Computed values

formula  symmetry  case  measured  method  remark  result
TaNi4Au  No. 216  -  -  r2SCAN  -  elastic constant C11 364 GPa; elastic constant C12 180 GPa; elastic constant C44 118 GPa
CaAl2Si2O7(OH)2·H2O  Cmcm  -  -  vdW-DF2  -  calculated bandgap energy 4.99 eV
La4CuTe3  No. 65  -  -  r2SCAN+rVV10  metallic, and in good metals electrons carry most of the heat  ratio of bulk to shear moduli (K/G) 2.24; speed of longitudinal sound waves 3.77 km/s; shear wave velocity 2.00 km/s; v_m 2.23 km/s; Debye temperature θ_D 208 K; κ_ph,min 0.42 W/m·K
Na3Cu3As2  No. 166  -  -  r2SCAN shifted to the HSE06 gap  -  real part of the refractive index at 589 nm with the electric field perpendicular to c 4.91; refractive index n_c at 589 nm 3.52
Zr4GaSi  No. 124  (1 0 1) slab, slab thickness = 4.1 Å  -  r2SCAN+SOC  -  DOS within ~0.2 eV of E_F 1.330 states/eV per atom
Ni3Mn3S8  R-3m  -  -  r2SCAN  -  Ni 3d contribution to N(E_F) in states per eV per Ni atom 0.73; Mn 3d contribution to N(E_F) in states per eV per Mn atom 0.27; S 3p contribution to N(E_F) in states per eV per S atom 0.30
Mn2CrGa  P4/mmm  -  -  r2SCAN  -  local magnetic moment on Mn 3.71 μB; local magnetic moment on Cr -3.10 μB; local magnetic moment on Ga -0.09 μB
Cs3Cu8Se6  C2/m  -  -  r2SCAN  -  bare Drude plasma energy 1.44 eV; unscreened plasma energy (minimum over polarisation directions) 0.40 eV; lowest-energy plasmon 10.80 eV; solar absorptance at zero transmittance 76 %; light transmittance τ_v of a 10 nm layer 63 %; spectral width of the indefinite-permittivity range 0.35 eV
V4WMn  P2/m  -  -  r2SCAN  -  magnetic moment per atom 0.00 μ_B/atom
ZrIrPdSn  F-43m  -  -  r2SCAN  -  DOS(E_F) 0.63 per eV per atom
LiHgO  No. 12  -  -  r2SCAN+rVV10  -  ΔE_hull 124 meV per atom; cohesion energy 2.85 eV per atom; ρ 8.74 g/cm³; formation energy per atom including spin-orbit coupling -1.124 eV per atom
P21/m HfTe3(10-1) on I-42d AgAlTe2(101)  -  -  -  r2SCAN+rVV10  this method failed a lab check: work of separation  work of separation (WoS) 0.368 J m-2
CsNa2Fe3(P2O7)2Cl  No. 15  -  -  HSE06  -  calculated min. direct gap 4.24 eV
CdCl2-type iron(II) chloride  -  -  a = 3.58, c = 17.55 Å (CdCl2 type, X-ray powder diffraction)  vdW-DF3-opt2  -  length of lattice vector a 3.464 Å; lattice parameter c 17.469 Å
Nb2O5  P-1  -  Nb2O5 (C2/c): volume = 11.91 Å³/atom (diffraction)  r2SCAN  -  volume per atom 13.7 Å3/atom
W4MoC4  No. 87  using the Ta4MoC4 cell parameters  -  PBEsol  -  lowest ω_opt(Γ) (< 0 if imaginary) 59.89 cm-1
AgScSe2  No. 19  -  -  r2SCAN  -  strongest IR peak position 179 cm-1; integrated IR intensity (strongest peak) 455 km/mol; total infrared intensity 1862 km/mol; highest polar LO phonon frequency 277 cm-1
orthorhombic nickel germanide  No. 62  -1% (001) biaxial strain  -  LDA  -  DOS within ~0.2 eV of E_F 0.344 states/eV per atom
Y2RuSnSi  C2/m  -  -  r2SCAN  -  ε_2 at 3 eV excluding the intraband (Drude) term 13; ε_2 at 5 eV excluding the intraband (Drude) term 9.7
ErPt2Zn3  No. 191  -  -  PET-OMat-S (machine-learned potential)  -  bulk modulus 121 GPa
SrGa3AlO7  No. 15  random substitutional alloy  -  r2SCAN  -  E_form -2.55 eV per atom
monoclinic hafnia  No. 14  Lu_Hf–Y_Hf pair  -  PBE0  the host may rearrange around Lu_Hf–Y_Hf(+2); the host may rearrange around Lu_Hf–Y_Hf(+1)  (+2/+1) defect level above the top of the valence band 0.61 eV
Ag2HgSiSe3Te  No. 8  +1.5% equibiaxial strain in (001), other strain components zero  -  PBEsol  -  lowest ω_opt(Γ) (< 0 if imaginary) 19.52 cm-1
BiNi2TiO6  No. 62  -  -  r2SCAN+U+rVV10  -  E_form -1.80 eV per atom